Benchmark for rutile SnO2 (P42/mnm)

Thermal expansion at 300 K: calculated: PET-OMAD-S (machine-learned potential) 3.976 10⁻⁶/K; r²SCAN 3.44 10⁻⁶/K; GGA-PBEsol 3.726 10⁻⁶/K | expt.: 4.2 10⁻⁶/K (ceramic, 298 to 773 K); 3.4 10⁻⁶/K (300 K, average over axes); 4.19 10⁻⁶/K (tetragonal, 298 to 1273 K)
Entropy at 300 K: calculated: PET-OMAD-S (machine-learned potential) 55.95 J/(K mol SnO2); GGA-PBEsol 55.2 J/(K mol SnO2); r²SCAN 51.9 J/(K mol SnO2) | expt.: 49 J/(mol K) (standard entropy, tetragonal, 298.15 K); 49.04 J/(mol K) (standard entropy, tetragonal, 298 K)
Young's modulus: calculated: GGA-PBE 216.6 GPa; BEEF-vdW 216 GPa; revPBE 211 GPa; HSEsol 269 GPa; PBE+D3 222 GPa; HSE 260 GPa; AM05 213.8 GPa; r²SCAN 255 GPa; BLYP 208 GPa; PBE0 262 GPa; CHGNet 0.3.0 (machine-learned potential) 147.1 GPa; vdW-DF3-opt2 225 GPa; rev-vdW-DF2 223 GPa; DFT-LDA 239.5 GPa | expt.: 262 GPa (single crystal, Voigt-Reuss-Hill average of ultrasonic elastic constants); 263 GPa (298 K); 236 GPa (298 K)
Highest zone-center phonon (calculated without LO-TO splitting): calculated: r2SCAN+D3 772 cm⁻¹; MACE-MPA-0+D3(BJ) (machine-learned potential) 726.5 cm⁻¹; PET-OMat, harmonic, on a structure that the potential relaxed and DFT didn't 704 cm⁻¹; HSE 775.8 cm⁻¹; r²SCAN 764 cm⁻¹; revPBE 676.2 cm⁻¹; GGA-PBE 706 cm⁻¹; AM05 729 cm⁻¹; GGA-PBEsol 733.3 cm⁻¹; PET-MAD-S 1.6 (machine-learned potential) 759.6 cm⁻¹; DFT-LDA 749 cm⁻¹; PBE0 778 cm⁻¹; r2SCAN+D4 771 cm⁻¹; BEEF-vdW 703 cm⁻¹ | expt.: 777 cm⁻¹ (rutile, single crystal, B2g mode); 781 cm⁻¹ (Raman)
C66: calculated: MS2 192 GPa; r2SCAN+D4 209 GPa; GGA-PBEsol 192 GPa; GGA-PBE 178 GPa; HSE 206 GPa; r2SCAN0 223 GPa; AM05 189 GPa; rev-vdW-DF2 188 GPa; r2SCAN+rVV10 210 GPa; r²SCAN 205 GPa; vdW-DF3-opt2 190 GPa; revPBE 170 GPa; DFT-LDA 205 GPa; PBE0 207 GPa | expt.: 207 GPa (single crystal, ultrasonic pulse superposition)
Electron mobility at 300 K: calculated: PBEsol on HSE06 bands + spin-orbit coupling 346.9 cm²/(V s) | expt.: 260 cm²/(V s) (approximate); 240 cm²/(V s) (single crystal, 295 K, Hall mobility, Hall effect); 255 cm²/(V s) (cassiterite, lattice mobility); 250 cm²/(V s) (rutile)
Shear modulus: calculated: GGA-PBEsol 87.76 GPa; PBE0 101 GPa; MACE-MPA-0 (machine-learned potential) 84.54 GPa; MACE-MPA-0+D3(BJ) (machine-learned potential) 85.54 GPa; DFT-LDA 91.6 GPa; r2SCAN+rVV10 98 GPa; HSE 101 GPa; HSE06+D3 103 GPa; optB88-vdW 82.55 GPa; r²SCAN 98.85 GPa; BEEF-vdW 84 GPa; MS2 90.5 GPa; r2SCAN+D3(BJ)-ATM 98.6 GPa; GGA-PBE 84.01 GPa | expt.: 101.8 GPa (cassiterite (rutile structure), 298 K, isotropic average); 98 GPa (polycrystal, ultrasonic); 101.7 GPa
Electron mass: calculated: revPBE+D3(BJ) 0.136 m_e; HSE 0.229 m_e; DFT-LDA 0.183 m_e; r²SCAN 0.216 m_e; SCAN 0.21 m_e; RPBE 0.158 m_e; r2SCAN+rVV10, without spin-orbit coupling, over all directions 0.22 m_e; LAK 0.215 m_e; GGA-PBEsol 0.177 m_e; r2SCAN, without spin-orbit coupling, over all directions 0.22 m_e; PBE+SOC 0.182 m_e; mBJ 0.287 m_e; HSE06 with spin-orbit coupling where it matters, over all directions 0.24 m_e; GGA-PBE 0.165 m_e | expt.: 0.3 m_e (density-of-states); 0.24 m_e (rutile)
Transverse speed of sound: calculated: GGA-PBE 3.565 km/s; r2SCAN, from the elastic constants 3.78 km/s; rVV10 3.5 km/s; SG4 3.577 km/s; optB86b-vdW 3.57 km/s; BLYP 3.56 km/s; BEEF-vdW 3.57 km/s; GGA-PBEsol 3.585 km/s; PBE+D3 3.57 km/s; r2SCAN+D3 3.78 km/s; r²SCAN 3.78 km/s; HSE 3.809 km/s; DFT-LDA 3.63 km/s; CHGNet 0.3.0 (machine-learned potential) 2.889 km/s | expt.: 3.818 km/s (rutile, 298 K, Hill average from single-crystal constants, ultrasonic pulse); 3.81 km/s
C33: calculated: AM05 388.7 GPa; r2SCANh 460 GPa; optB86b-vdW 391 GPa; SevenNet-0 (machine-learned potential) 339.7 GPa; PBE0 456 GPa; GGA-PBEsol 402.8 GPa; DFT-LDA 428.5 GPa; revPBE 363 GPa; GGA-PBE 374.7 GPa; PET-OMat-S (machine-learned potential) 370.6 GPa; HSE 450.8 GPa; PBE+D3(BJ) 385.5 GPa; HSE06+D3 467 GPa; r²SCAN 437.2 GPa | expt.: 449.6 GPa (cassiterite (rutile structure), 298 K); 449 GPa (single crystal, ultrasonic pulse superposition)